First-principles data

Q: What does PBEsol give for In₂GaAlSb₄ in P4̄2m?
A: The modulus of rigidity (Hill average) is 23.64 GPa, the VRH-averaged elastic modulus E is 60.62 GPa, the single-crystal elastic constant C11 is 68.55 GPa, the single-crystal elastic constant C12 is 35.65 GPa, the single-crystal elastic constant C13 is 35.31 GPa and the single-crystal elastic constant C33 is 68.02 GPa.

Q: What does r2SCAN give for cadmium tetraphosphide in P2₁/c?
A: The modulus of rigidity (Hill average) is 32.40 GPa, the VRH-averaged elastic modulus E is 83.19 GPa, the ν_VRH is 0.284, the longitudinal wave speed c_L in a polycrystal is 5.320 km s⁻¹ and the transverse elastic wave velocity in the polycrystal is 2.923 km s⁻¹.

Task: estimate the MACE-MPA-0 (machine-learned potential) result for GaB₂N₂P in I4̄m2.
Answer: modulus of rigidity (Hill average) 90.72 GPa, VRH-averaged elastic modulus E 230.7 GPa, single-crystal elastic constant C11 312.3 GPa, single-crystal elastic constant C12 26.68 GPa, single-crystal elastic constant C13 148.5 GPa and single-crystal elastic constant C33 259.4 GPa

Task: estimate the PBEsol result for chalcopyrite AgGaSe2 in I-42d.
Answer: modulus of rigidity (Hill average) 18.55 GPa, VRH-averaged elastic modulus E 50.50 GPa, single-crystal elastic constant C11 79.06 GPa, single-crystal elastic constant C12 53.81 GPa and single-crystal elastic constant C13 52.12 GPa
In experiments on it, the C11 is 80.1 GPa (inelastic neutron scattering), the C12 is 51.6 GPa (inelastic neutron scattering) and the C13 is 52.6 GPa (inelastic neutron scattering).